Simulation summary

r2SCAN+rVV10 run on CuCd2InSe4 (No. 8) finished: bulk/shear modulus ratio = 3.26, longitudinal wave velocity = 3.73 km/s, transverse wave speed c_T = 1.74 km/s, mean acoustic wave velocity = 1.96 km/s, Debye temp. = 196 K, minimal lattice thermal conductivity (k_min) = 0.45 W m-1 K-1
r²SCAN run on Ce6Pa4O19 (Cm) finished: Ce spin moment magnitude (with SOC) = 0.79 μ_B, net spin moment with SOC = 5.70 μB per formula unit
r²SCAN run on Sc5Pd4Pt5ZnSn4 (No. 82), (110) surface plane finished: E_surf = 1.3 J/m2
r2SCANh run on Ag8SnAs7Se16 (No. 2) finished: volume = 23 Å³/atom
PBEsol0 run on zircon-type LaVO4 finished: theoretical band gap = 5.3 eV; vs experiment: LaVO4 (P21/c): optical gap = 3.4 eV (roughly, from a Tauc plot that assumes an indirect gap, at room temperature, by diffuse reflectance, on a polycrystal)
r2SCAN+U+rVV10 shifted to the HSE06 gap run on Co(PF6)2 (P-1) finished: refractive index in the long-wavelength limit = 1.44, high-frequency relative permittivity = 2.07, refractive index at 589 nm = 1.44, double refraction at long wavelengths = 0.001, double refraction for 589 nm light = 0.001, Abbe value = 110
r2SCAN+rVV10 run on CdInAsS (R3m) finished: electric field gradient (EFG) V_zz at cadmium nuclei = -4.65 ×10²¹ V/m², η_Q(Cd) = 0.00, electric field gradient (EFG) V_zz at indium nuclei = 8.39 ×10²¹ V/m², η_Q(In) = 0.00, magnitude of e²qQ/h at the In site = 157 MHz, highest zero-field quadrupole resonance frequency of the In nuclei = 26.1 MHz
r²SCAN run on ZnGa8 (No. 139) finished: imaginary part of the dielectric constant due to interband transitions at 3 eV = 4.2, imaginary part of the dielectric constant due to interband transitions at 5 eV = 0.86
r²SCAN run on SrAg4In4 (No. 87) finished: volume = 24 Å³/atom
r²SCAN run on Cu2BeSiS4 (No. 121) finished: κ_L along the highest-κ direction at 300 K (r2SCAN, BTE) = 10.45 W m-1 K-1
r2SCAN+SOC run on orthorhombic OsB2 (Pmmn) (remark: The undoped crystal's own electrons and holes change the coefficient by 10 μV/K or more up to 10²¹ per cm³ at 300 K, up to 10²¹ at 600 K and up to 10²¹ at 900 K, and the second set's often at heavier doping and lower temperature too. Those values, of which some even have their sign reversed, hang on the overlap, and on giving electrons and holes the same relaxation time. r2SCAN can close a real gap. HSE06 gives these bands no gap) finished: undoped electrical conductivity over relaxation time at 300 K = 400 ×10¹⁸ per Ω m s, undoped electrical conductivity over relaxation time at 600 K = 400 ×10¹⁸ per Ω m s, undoped electrical conductivity over relaxation time at 900 K = 400 ×10¹⁸ per Ω m s
HSE06 run on Cs2NaVO4 (No. 11) finished: theoretical direct gap E_g^dir = 5.67 eV, theoretical band gap with SOC = 5.58 eV